First-principles data

When V₁₄WFe in Cmmm is calculated with r2SCAN, the mean net atomic charge of V from Bader analysis is 0.17 e, the mean net atomic charge of W from Bader analysis is -1.28 e and the mean net atomic charge of Fe from Bader analysis is -1.03 e.

When FeRuSi₂ in Fm3̄m is calculated with r2SCAN, the net magnetic moment μ is 0.00 μB/atom.

When VAs₄ in C2/c is calculated with r2SCAN, the θ_D from elastic constants is 376.9 K.

We ran optB86b-vdW on orthorhombic CaCl₂ in Pnnm and found that its calculated minimum direct energy gap is 5.44 eV. Experimentally, it has a band gap of 10.5 eV (single crystal, XPS and quantum yield).

We ran r²SCAN+rVV10 on CrB-type LaGa and found that its ρ is 6.29 g/cm^3, its energy above the lowest-energy combination of other phases is -7 meV/atom, its E_coh is 4.32 eV atom⁻¹ and its N(E_F) is 0.67 per eV per atom.

We ran r2SCAN on Ta₆Cu₈Be₁₅ in Fm3̄m and found that its optical dielectric constant (real part, 633 nm) is -2.8 and its absorptive part ε_2 of the complex permittivity for 633 nm light is 22.

We ran r²SCAN+rVV10 on Ba4BiSe2 in I41/amd and found that its ⟨V_Bader⟩(Ba) is 33.2 Å³, its ⟨V_Bader⟩(Bi) is 68.6 Å³ and its ⟨V_Bader⟩(Se) is 45.3 Å³.

When Ba₄PtCu₃ in Pmm2 is calculated with r2SCAN, the ε_2^inter(0.5 eV) is 27, the ε_2^inter(0.75 eV) is 19, the ε_2^inter(1 eV) is 20, the ε_2^inter(1.25 eV) is 20, the ε_2^inter(1.5 eV) is 17 and the ε_2^inter(2 eV) is 11.

We ran r2SCAN on BaCu(CO₃)F₂ in P6₃/m and found that its electron mass m* in the basal (ab) plane is 29 m_e and its electron effective mass m_e* along the c direction is 14 m_e.

When La₂Pd₄As₃Sb in P4̄m2 is calculated with r2SCAN, the near-Fermi-level density of states (DOS, window half-width ≈ 0.2 eV) is 0.423 states/eV per atom.

We ran r2SCAN on CrPd₁₂Sn₃ in P4/mmm and found that its mean net atomic charge of Cr from Bader analysis is 1.03 e, its mean net atomic charge of Pd from Bader analysis is -0.30 e and its mean net atomic charge of Sn from Bader analysis is 0.88 e.

When a TeF₄(103) slab in P2₁2₁2₁ is calculated with r²SCAN+rVV10, the surface ionization energy is 8.44 eV.

When YSc₂Rh₄Zn in R3̄m is calculated with r2SCAN, the mean interband ε″ (800–2500 nm) is 43.

When the fcc Cu(100)/cubic BaTe(100) interface is calculated with r²SCAN+rVV10 (remark: this method failed a lab check: work of separation), the ideal work of separation is 1.01 J m⁻².

We ran HSE06 on antifluorite Mg₂Ge in Fm3̄m and found that its lattice thermal conductivity along the a axis at room temperature from the Boltzmann transport equation with HSE06 is 9.50 W m-1 K-1, its lattice contribution to the thermal conductivity along b at room temperature (Boltzmann transport, HSE06 hybrid functional) is 9.50 W m-1 K-1, its c-axis lattice thermal conductivity at room temperature from the Boltzmann transport equation with HSE06 is 9.50 W m-1 K-1, its HSE06 BTE mean free path Λ_50 at 50% thermal conductivity accumulation at room temperature is 14.4 nm, its isotopically pure mean κ_L at room temperature (HSE06, BTE) is 10.09 W m-1 K-1 and its fractional four-phonon scattering rate Γ_4/Γ_tot of heat-carrying phonons at room temperature from the HSE06 Boltzmann transport equation (BTE) is 7.4 %. Experimentally, Mg2Ge (Fm-3m) has a thermal conductivity of 6.6 W/(m K) (300 K).

When holes in Sr4Ti5Si4O22 in C2/m is calculated with HSE06 + spin-orbit coupling (remark: The holes are so heavy that they may hop rather than move in bands, which the calculation assumes), the S (900 K, doping 1e+18 cm⁻³) is 766 μV/K, the S (900 K, doping 1e+19 cm⁻³) is 568 μV/K, the S (900 K, doping 1e+20 cm⁻³) is 369 μV/K and the S (900 K, doping 1e+21 cm⁻³) is 173 μV/K.

When Al₃PAsSb in Cm is calculated with HSE06, the wavenumber of the lowest-lying optical phonon at the Brillouin zone centre (negative if imaginary) is 54.66 cm-1.

When Mn₃Fe₂Ge₃ in P6₃/mcm is calculated with r2SCAN, the shortest Fe–Fe bond length is 2.45 angstrom and the Mn–Ge nearest-neighbor distance is 2.47 angstrom.

We ran r2SCAN on Ti₆Ni₅Rh in C2/m and found that its density of electronic states at ε_F is 0.96 per eV per atom.

When Zr₃AgAl₃Si₂ in P6̄2m is calculated with PET-OMat-S (machine-learned potential) (remark: without LO-TO splitting), the ω_max(Γ) is 347 cm-1.

We ran r2SCAN on α-K₃NiO₂ and found that its avg. spin mag. moment per Ni (own + induced) is 1 Bohr magnetons.

We ran r2SCAN on Zn₃Mo₂O₉ in P2₁/m and found that its ⟨V_Bader⟩(Zn) is 9.7 Å³, its ⟨V_Bader⟩(Mo) is 11.4 Å³ and its ⟨V_Bader⟩(O) is 16.7 Å³.

When Cr₃TeBr₇ in P3m1 is calculated with r²SCAN+U+rVV10, the spacing between the uppermost valence band and the next one of like spin is 0.00 eV.

We ran r²SCAN+rVV10 on CaEu₂Po₃ in P3̄m1 and found that its cell volume per atom is 36.2 A^3/atom.